Calculated properties

crystal, space group, case, experiment, functional, computed band-gap energy [eV]
pyrite-type MgSe2, -, -, -, HSE06 hybrid DFT, 2.64
tetragonal GaAl3Mn4Ge4, I4mm, -, -, DFT (PBEsol), 0.00
rhombohedral PbPdF6, R-3m, -, -, N12, 1.48
trigonal MgCa2H6, P-3m1, -, -, HSE06 hybrid DFT, 2.96
tetragonal K2PCl5, I4mm, -, -, HSE06 hybrid DFT, 3.82
CsCu2TcCl8, C2/m, -, -, r²SCAN+U+rVV10, 0.07
(0 0 1)-oriented orthorhombic chromium antimony trisulfide surface, Pnma, 18.8-Å-thick slab, bulk CrSbS3 (Pnma): band gap = 0.9 eV (resistivity against temperature), HSE06 hybrid DFT, 1.75
monoclinic Sr5AsP7, Cm, -, -, HSE06 hybrid DFT, 1.75